{"formula": "NpSn2Cl8", "sg": "C2/m", "xc": "r2SCAN+rVV10 shifted to the HSE06 gap", "refractive index at 589 nm (along b)": 2.08, "refractive index at 589 nm (at 42° from c)": 2.09, "refractive index at 589 nm (at 24° from a)": 2.17}
{"formula": "La₂YAgS₅", "sg": "Cmc2₁", "case": "at T = 300 K", "xc": "r2SCAN", "median free path (heat carriers) [nm]": 2.8, "median speed (heat carriers) [km/s]": 1.5, "median lifetime (heat carriers) [ps]": 1.9}
{"formula": "Ir₂Ga₂Ge", "sg": "P-3m1", "xc": "MACE-MPA-0 (machine-learned potential)", "remark": "doubtful: it relaxed to a cell whose proportions differ from the given one's by over 8%; without LO-TO splitting", "highest zone-center phonon frequency [cm-1]": 207}
{"formula": "Sr₂CuO₂Br₂", "sg": "I4/mmm", "xc": "B3LYP", "remark": "it relaxed far from the starting structure", "lattice constant a [Å]": 4.010, "lattice constant c [Å]": 24.663, "lab value": "a = 3.991, c = 17.136 Å (single crystal, single-crystal X-ray diffraction)"}
{"formula": "Nb₃V", "sg": "Cmcm", "case": "-1% strain applied along the [001] axis", "xc": "r2SCAN", "longest distance from V to its first shell of neighbours [Å]": 3.322, "mean transverse strain [%]": 0.377}
{"formula": "Sr₄Ir₂Ga₃", "sg": "C2/m", "xc": "r2SCAN", "permittivity at 633 nm (ε1)": -4.0, "permittivity at 633 nm (ε2)": 12}
{"formula": "WRh₄Pt₇", "sg": "P-1", "xc": "r2SCAN", "states at the Fermi level per eV per atom of its element (W 5d)": 0.71, "states at the Fermi level per eV per atom of its element (Rh 4d)": 1.69, "states at the Fermi level per eV per atom of its element (Pt 5d)": 0.94}
{"formula": "VRu2Si", "sg": "Fm-3m", "case": "at 5 GPa", "xc": "PBEsol", "remark": "not the ground state", "lowest optical phonon at the zone centre (negative if imaginary) [cm⁻¹]": 246.9}
{"formula": "Ga₂Te₃", "sg": "Cc", "case": "O substituting for Te (O_Te), site at 0.13 0.42 0.36, multiplicity 4, Wyckoff letter a", "xc": "r2SCAN+rVV10 with HSE06 band edges", "transition level above valence band (0/-2) [eV]": 1.17, "transition level below conduction band (0/-2) [eV]": 0.18}
{"formula": "Sr₂P₂O₇", "sg": "C2/m", "xc": "PBEsol", "lowest optical phonon at the zone centre (negative if imaginary) [cm⁻¹]": 52.60, "mean electronic relative permittivity": 2.733, "long-wavelength refractive index (mean over directions)": 1.653}
{"formula": "Zr₂Co₂Zn", "sg": "Immm", "xc": "r2SCAN", "plasma frequency [eV]": 3.25, "rms Fermi velocity [×10⁵ m/s]": 3.30, "resistivity times mean free path [×10⁻¹⁶ Ω m²]": 17.5, "lowest plasma frequency [eV]": 2.33, "highest plasma frequency [eV]": 4.06, "resistivity times mean free path along best axis [×10⁻¹⁶ Ω m²]": 12.6}
{"formula": "V₄Ru₅Pd", "sg": "P4/mmm", "xc": "r2SCAN", "absorption of a small sphere in water (400 to 700 nm) [μm²/μm³]": 6.8, "absorption of a small sphere in water (700 to 1350 nm) [μm²/μm³]": 2.8}
{"formula": "LaNiRhAs2", "sg": "P4/nmm", "xc": "r2SCAN", "elastic constant (C11) [GPa]": 201, "elastic constant (C12) [GPa]": 88.9, "elastic constant (C13) [GPa]": 101, "elastic constant (C33) [GPa]": 218, "elastic constant (C44) [GPa]": 81.7, "elastic constant (C66) [GPa]": 49.8}
{"formula": "CuZnP4O12", "sg": "C2/c", "xc": "r2SCAN", "shear modulus [GPa]": 35.4, "Young's modulus [GPa]": 90.3, "Poisson ratio": 0.28, "density [g/cm³]": 3.50, "hydrostatic bulk modulus [GPa]": 62.9, "universal anisotropy index": 0.55}
{"formula": "InSbS₃", "sg": "R3m", "xc": "r2SCAN", "electronic permittivity": 10.67}
{"formula": "BaSb₂O₆", "sg": "P-31m", "case": "at T = 600 K", "xc": "r2SCAN", "frequency below which heat is carried in 100 nm grains (50%) [cm-1]": 86, "frequency below which heat is carried in 100 nm grains (90%) [cm-1]": 297}
{"formula": "Al2TeS4", "sg": "I4/m", "xc": "r2SCAN", "rms displacement along one axis at 0 K (Al) [Å]": 0.054, "rms displacement along one axis at 0 K (Te) [Å]": 0.042, "rms displacement along one axis at 0 K (S) [Å]": 0.054}
{"formula": "Y2O2S", "sg": "P63/mmc", "xc": "r2SCAN", "volume [Å³/atom]": 17}
{"formula": "Zr₃Rh₂Au", "sg": "P4/mmm", "xc": "r2SCAN", "wavelength (dip in reflectance) [nm]": 480, "reflectance (dip in reflectance) [%]": 32}
{"formula": "MgZnO2", "sg": "P-6m2", "case": "+2% biaxial strain in the (10-10) plane", "xc": "DD-RSH-CAM", "computed smallest direct gap [eV]": 5.253, "lab value": "MgZnO2 (alloy, P63mc): band gap = 4.5 eV (film)"}
{"formula": "TlBaMnCl₅", "sg": "C2/c", "xc": "r2SCAN+U+rVV10", "formation energy [eV/atom]": -1.9}
{"formula": "Cd₄Al₂PNO₄", "sg": "Cm", "xc": "r2SCAN", "mean distance from N to its 2 nearest neighbours [Å]": 1.873, "mean distance from P to its 2 nearest neighbours [Å]": 2.315}
{"formula": "C₃H₁₀Cl₂N₂", "sg": "P2₁/c", "xc": "r2SCAN+rVV10", "electron mass (at 3° from a) [m_e]": 1.6, "electron mass (along b) [m_e]": 11, "electron mass (at 3° from the normal to the ab plane) [m_e]": 19}
{"formula": "AsTe", "sg": "P-3m1", "xc": "r2SCAN+rVV10", "plasma frequency [eV]": 0.91, "rms Fermi velocity [×10⁵ m/s]": 4.37, "resistivity times mean free path [×10⁻¹⁶ Ω m²]": 278, "lowest plasma frequency [eV]": 0.59, "highest plasma frequency [eV]": 1.04, "resistivity times mean free path along best axis [×10⁻¹⁶ Ω m²]": 222}
{"formula": "La₂AuInSe₅", "sg": "Cmc2₁", "xc": "r2SCAN+rVV10 shifted to the HSE06 gap", "refractive index at long wavelengths": 2.99, "electronic permittivity": 8.95, "refractive index at 589 nm": 3.55, "birefringence at long wavelengths": 0.046, "birefringence at 589 nm": 0.271, "onset of direct absorption at 1 per μm [eV]": 1.87}
{"formula": "Pm-3m CuAu3(111) on Fm-3m Au(100), fit 4", "xc": "r2SCAN+rVV10", "work of separation [J/m²]": 2.41, "shortest distance across [Å]": 2.54, "contact potential [eV]": -0.0154}
{"formula": "Y₃BS₆", "sg": "Cmc2₁", "xc": "r2SCAN + spin-orbit coupling", "valence spin splitting [meV]": 0.00, "conduction spin splitting [meV]": 0.00}
{"formula": "La2Co2O5", "sg": "Pnma", "xc": "r2SCAN+U", "nearest neighbours (Co–O) [Å]": 1.95, "nearest neighbours (La–O) [Å]": 2.38}
{"formula": "C₄H₁₇B₁₁", "sg": "P2₁/m", "xc": "r2SCAN + spin-orbit coupling", "r2SCAN gap with the coupling [eV]": 3.58}
{"formula": "KCaTiCl₆", "sg": "C2/c", "xc": "r2SCAN+U+rVV10", "computed least direct gap [eV]": 1.79}
{"formula": "CoCu", "sg": "R-3m", "xc": "r2SCAN", "unscreened plasma energy of free electrons [eV]": 7.06, "least unscreened plasma energy over polarisations [eV]": 6.48, "lowest plasmon [eV]": 11.36, "plasmonic quality −ε1/ε2 at 633 nm": 0.68, "sunlight absorbed by an opaque piece [%]": 27, "daylight through a 10 nm film [%]": 24}
{"formula": "ScIr₂Ga₃", "sg": "Cmcm", "xc": "r2SCAN", "field gradient Vzz (Sc) [×10²¹ V/m²]": -4.79, "field gradient's asymmetry (Sc)": 0.94, "quadrupole coupling size (Sc) [MHz]": 25.5, "highest NQR line (Sc) [MHz]": 4.94}